Task: estimate the r2SCAN+rVV10 result for triclinic ZnGaCl4 [P-1, #2].
Answer: computed least direct gap 3.79 eV

Task: estimate the HSE06 result for tetragonal RbGdS4 [P4/nbm, #125].
Answer: computed least direct gap 2.49 eV

Q: What does GW (G0W0 from r2SCAN) give for NbV2O6 [P1]?
A: The computed least direct gap is 1.31 eV, the computed band gap with spin-orbit coupling is 1.29 eV, the quasiparticle weight at valence top is 0.64 and the quasiparticle weight at conduction bottom is 0.65.

Task: estimate the r2SCAN result for monoclinic ZnScGaTiO6 [P21/m, #11].
Answer: computed least direct gap 2.15 eV

Task: estimate the HSE06 result for rhombohedral Rb2GeTeO6 [R3, #146].
Answer: computed least direct gap 4.76 eV and computed band gap with spin-orbit coupling 4.58 eV

Task: estimate the HSE06 result for monoclinic Ca2MgSnCl8 [P2/m, #10].
Answer: computed least direct gap 4.43 eV, computed band gap with spin-orbit coupling 4.01 eV and computed least direct gap with spin-orbit coupling 4.37 eV

Task: estimate the HSE06 result for RbFePuS3 [P21/m].
Answer: computed least direct gap 1.80 eV

Task: estimate the r2SCAN+U result for monoclinic FeP2O7 [P21, #4].
Answer: computed least direct gap 0.34 eV

Q: What does HSE06 give for TlNpO3(TeO3) [P1]?
A: The computed least direct gap is 2.63 eV, the computed band gap with spin-orbit coupling is 2.31 eV and the computed least direct gap with spin-orbit coupling is 2.33 eV.

In experiments on MnO2 (β, P42/mnm), the band gap is 0.26 eV.
Q: What does r2SCAN+U give for MnO2 [I4/m]?
A: The computed least direct gap is 1.99 eV.

Q: What does HSE06 give for monoclinic PdPuI6 [C2/m, #12]?
A: The computed least direct gap is 0.85 eV.

Q: What does HSE06 give for tetragonal LiCdAl3Sb4 [P-42m, #111]?
A: The computed least direct gap is 1.34 eV.

Q: What does HSE06 give for triclinic C7H3Cl2NO4 [P-1, #2]?
A: The computed least direct gap is 3.38 eV and the computed band gap with spin-orbit coupling is 3.36 eV.

Task: estimate the HSE06 result for Zn2MnSbO6 [P21/m].
Answer: computed least direct gap 2.44 eV and computed band gap with spin-orbit coupling 2.29 eV

As measured, NaBiS2 (alloy, Fm-3m) has a band gap of 1.4 eV (nanostructure, optical absorption).
Q: What does r2SCAN give for cubic sodium bismuth sulfide [Fd-3m, #227]?
A: The computed least direct gap is 2.25 eV.

Q: What does HSE06 give for NaAg3Cl4 [I-42m]?
A: The computed least direct gap is 3.17 eV and the computed band gap with spin-orbit coupling is 2.77 eV.

Q: What does HSE06 give for CdSnGeSbP [P1]?
A: The computed least direct gap is 0.32 eV, the density is 5.79 g/cm³ and the energy above competing phases is 144 meV/atom.

In experiments on BP (F-43m), the smallest direct gap is 4.25 eV (film, photo- and electroreflectance) and the band gap is 2.0 eV (298 K).
Task: estimate the HSE06 result for wurtzite boron phosphide [P63mc, #186].
Answer: computed least direct gap 3.62 eV and computed band gap with spin-orbit coupling 1.68 eV

Q: What does HSE06 give for Na2HgMnI6 [R3]?
A: The computed least direct gap is 2.61 eV and the computed band gap with spin-orbit coupling is 2.39 eV.

Task: estimate the HSE06 result for Na2CoAlO4 [Pc].
Answer: computed least direct gap 3.46 eV

Q: What does HSE06 give for trigonal NaPtF6 [P312, #149]?
A: The computed least direct gap is 1.64 eV.

Task: estimate the HSE06 result for Cu2PuS3 [P21/m].
Answer: computed least direct gap 0.39 eV

Q: What does HSE06 give for BaSiP2 [C2/c]?
A: The computed least direct gap is 1.45 eV and the computed band gap with spin-orbit coupling is 1.43 eV.

Q: What does HSE06 give for cubic RaSrCaSeO6 [F-43m, #216]?
A: The computed least direct gap is 4.25 eV, the computed band gap with spin-orbit coupling is 4.24 eV and the computed least direct gap with spin-orbit coupling is 4.24 eV.